| formula | space group | system | theory | remark | result | observed |
|---|---|---|---|---|---|---|
| PdNiSi (palladium nickel silicide) | P6̄2m, No. 189 | +2% biaxial (112̄0) strain at constant perpendicular cell length | PET-OMat-S (machine-learned potential) | - | strain energy 11.77 meV atom⁻¹; mean in-plane stress σ∥ (positive = tensile) 6.975 GPa | - |
| SrTcN₃ (strontium technetium nitride) | C2/c, No. 15 | - | DFT-r2SCAN | - | net spin moment 0.00 Bohr magnetons per atom | - |
| GdYSeS | R3m | - | DFT-r2SCAN | - | B0 87 GPa | - |
| Pd₃CuIn₂ intermetallic | P3̄m1, No. 164 | wavelength: 633, thickness: 10 | DFT-PBEsol | - | CIELAB b* 14; metric chroma (C*) 14; solar-weighted absorptance of a planar surface 31 %; daylight transmittance at a film thickness of 10 nm 47 %; width of the photon-energy range with indefinite permittivity 0.00 eV; reflectivity difference ΔR between polarisations at λ = 633 nm 6 points | - |
| CrB-type CaSi | Cmcm, No. 63 | - | PET-OMAD-S (machine-learned potential) | - | B0 54 GPa | - |
| CdNa₂SiSe₄ | I4̄2m, No. 121 | - | r²SCAN+rVV10, Reuss's bound at 300 K | - | r2SCAN+rVV10 bulk modulus (Reuss average) at 300 K 28 GPa | - |
| Mn₂RbPSe | I4mm, No. 107 | - | DFT-HSE06 | - | calculated min. direct gap 1.99 eV | - |
| Ni₂LaB₂C | I4/mmm, No. 139 | - | DFT-PBEsol | without LO-TO splitting | ω_max(Γ) 1275 cm^-1 | - |
| CaAl2Si2-type Cd₂BaAs₂ | - | - | DFT-PBEsol | - | E_form -0.63 eV atom⁻¹ | - |
| GdRhC₂ (gadolinium rhodium carbide) | Amm2, No. 38 | - | DFT-r2SCAN | - | maximum local moment m_max 6.97 μ_B; saturation magnetisation μ_0M_s 1.50 T; absolute value of the spin polarization at EF 19 %; energy of the lowest non-ferromagnetic order relative to the ferromagnetic state 4 meV per magnetic atom | - |
| half-Heusler SnAuSc | F4̄3m, No. 216 | temperature: 300, carriers: electrons, doping: 19 | derived from HSE06 and from r²SCAN's bands (with spin-orbit coupling) | - | calculated band gap with SOC 0.10 eV | - |
| BaYAgTe3 | Cmcm | - | r²SCAN+rVV10 | - | E_form -1.49 eV atom⁻¹ | - |
| tetragonal rutile SnO₂ | - | - | DFT-r2SCAN | - | volumetric mass density 6.90 g/cm^3; energy relative to competing phases -514 meV atom⁻¹; cohesive energy 4.85 eV atom⁻¹ | density 6.95 g/cm³ (298 K), cohesive energy 330 kcal/mol |
| RbNaBaH₄ (rubidium sodium barium hydride) | I4mm, No. 107 | - | the Bethe-Salpeter equation (on r²SCAN's bands) | - | Bethe-Salpeter binding energy Eb of the first singlet exciton 0.741 eV; E(S1) − E(T1) 357.1 meV | - |
| WVN₂ (tungsten vanadium nitride) | P6̄m2, No. 187 | - | DFT-PBEsol | - | mean atomic volume 9.3 Å^3/atom | - |
| Na₄CoO₃ (sodium cobalt oxide) | Cc, No. 9 | - | DFT-r2SCAN | - | spin polarisation of the current along its most favourable direction 0.0 %; maximal altermagnetic spin-splitting energy 0.00 eV; average altermagnetic spin splitting 0.000 eV; E(lowest non-altermagnetic order) − E(lowest altermagnetic order) -0.8 meV per magnetic atom | - |
| VO | Pmmn | double counting: following, kelvin: 600 | PBEsol+DMFT at 600 K, paramagnetic | - | DMFT gap in the paramagnetic phase 2.3 eV; largest long-lived local moment along one axis in paramagnetic DMFT 2.9 μ_B; largest unscreened (instantaneous) local moment along one axis within DMFT 2.94 μ_B | - |
| MoKOF₂ | P4/mmm, No. 123 | - | DFT-r2SCAN | - | volumetric mass density 4.40 g/cm^3; energy relative to competing phases 235 meV atom⁻¹; cohesive energy 4.54 eV atom⁻¹ | - |
| TiO₂(B) | C2/m, No. 12 | (001) slab, slab thickness = 18.8 Å | DFT (LDA) | - | surface ionization potential (IP) 7.25 eV | TiO2 (P42/mnm): surface ionisation energy 7.36 eV (single crystal, (001) face, photoelectron spectroscopy) |
| rock-salt BaSe | Fm-3m | +1.5% biaxial strain in the (001) plane | DFT-PBEsol | - | volumetric mass density 4.966 g/cm^3; mean nearest-neighbour (NN) spacing 3.265 Å; shortest Se–X distance (X in the first shell) 3.265 Å; longest center-to-vertex distance in the Se coordination polyhedron 3.328 Å; εzz (z normal to the (001) plane) -0.414 % | unstrained BaSe (B1, Fm-3m): density 5.02 g/cm³ |
| Cd₆SSe₅ | P3m1, No. 156 | Se-site As (As_Se) (site 3 of 5), 1/15 substitution | r²SCAN+rVV10 | doubtful: it includes the strain energy of another functional's geometry | substitution energy 2.24 eV | - |
| Zr₂Ga₃ intermetallic | Fdd2, No. 43 | - | DFT-r2SCAN | - | electrical resistivity at 300 K 39.5 μΩ-cm | - |
| 2H-CuYO2 | P63/mmc | - | DFT-PBEsol | doubtful | orientation-averaged linear thermal expansion coefficient αL(300 K) 1.173 ×10⁻⁶ K⁻¹; basal-plane linear expansion coefficient α⊥ at 300 K 2.128 ×10⁻⁶ K⁻¹; CTE ∥ c at 300 K -0.737 ×10⁻⁶ K⁻¹; thermodynamic Grüneisen parameter γth at 300 K 0.194 | - |
| Cs₂Li₅Zn₂Cl₁₁ (cesium lithium zinc chloride) | R3, No. 146 | compare: mixture | DFT-PBEsol | - | V0 (PBEsol) 26.80 Å^3/atom; PBEsol formation enthalpy ΔHf at 0 K -1.703 eV atom⁻¹ | - |
| Y₅AlGe₂ (yttrium aluminum germanide) | Cmcm, No. 63 | - | DFT-r2SCAN | - | calculated band gap Eg 0.00 eV | - |
| Al2AsSb | P-4m2 | +1.2% uniaxial strain along [001] | DFT (LDA) | - | mean atomic volume 25.4 Å^3/atom | - |
| Cs₂AcSe₂ (cesium actinium selenide) | R3̄m, No. 166 | - | DFT-r2SCAN | - | mean atomic volume 50.0 Å^3/atom | - |
| MgThAsN | P4/nmm, No. 129 | - | DFT-HSE06 | - | calculated min. direct gap 1.76 eV | - |
| ScW2C | I4/mmm | - | r²SCANh | - | calculated band gap Eg 0.00 eV | - |
| KRh₂As₂ (potassium rhodium arsenide) | I4/mmm, No. 139 | - | r²SCAN+rVV10 | - | mean atomic volume 20.9 Å^3/atom | - |
| BaAlGeH | P3m1 | -2% biaxial strain in the (0001) plane | DFT-PBEsol | - | B0 58 GPa | - |
| Mn₂NaAsTe | P4mm, No. 99 | - | r²SCAN+rVV10 | - | volumetric mass density 4.29 g/cm^3; cohesive energy 3.34 eV atom⁻¹ | - |